Calculated properties

Q: What does DFT (PBEsol) give for silicon disulfide (space group P3<sub>2</sub>21) (remark: without LO-TO splitting)?
A: The top optical phonon is 535 cm⁻¹.
In the lab, SiS2 (bulk chain structure of edge-sharing tetrahedra, Ibam) shows a highest zone-centre phonon of 630 cm⁻¹ (Raman).

Task: estimate the r2SCAN+rVV10 result for GaAlF<sub>6</sub> (space group C2/m) (remark: without LO-TO splitting).
Answer: top optical phonon 677 cm⁻¹

Q: What does DFT (PBEsol) give for Ca<sub>3</sub>BN<sub>3</sub> (space group P4/mmm) (biaxially strained by -3.6% in the (001) plane) (remark: without LO-TO splitting)?
A: The top optical phonon is 1724 cm⁻¹.

Q: What does GFN1-xTB (tight binding) give for beta-AgI (space group P63mc) (at 2 GPa) (remark: without LO-TO splitting)?
A: The top optical phonon is 158 cm⁻¹.
Experimentally, AgI (P63mc) has a highest zone-centre phonon of 112 cm⁻¹ (nanostructure, Raman scattering).

Q: What does DFT (PBE) give for Co<sub>2</sub>IrSi<sub>6</sub> (space group I4/mmm) (remark: without LO-TO splitting)?
A: The top optical phonon is 395 cm⁻¹.

Q: What does r2SCAN+rVV10 give for LiScS<sub>2</sub> (space group P-3m1) (remark: without LO-TO splitting)?
A: The top optical phonon is 430 cm⁻¹.

Task: estimate the DFT-LDA result for hcp Mg (space group P63/mmc) (remark: without LO-TO splitting).
Answer: top optical phonon 259 cm⁻¹
Measurements on it find a highest zone-centre phonon of 7.23 THz, or 241 cm⁻¹ (hcp, 290 K, Γ3+ mode, from force-constant fit to measured phonon data).

Task: estimate the r2SCAN meta-GGA result for PbSbO<sub>2</sub>Cl (space group Cmcm) (remark: without LO-TO splitting).
Answer: top optical phonon 579 cm⁻¹